DFT results

Formula, Space group, lab value, Theory, Volume per atom [Å³/atom]
CsScSe2, R3m, -, PBEsol, 28.0
CrC6O6, Pnma, volume = 15.90 Å³/atom (diffraction), optB86b-vdW, 14.9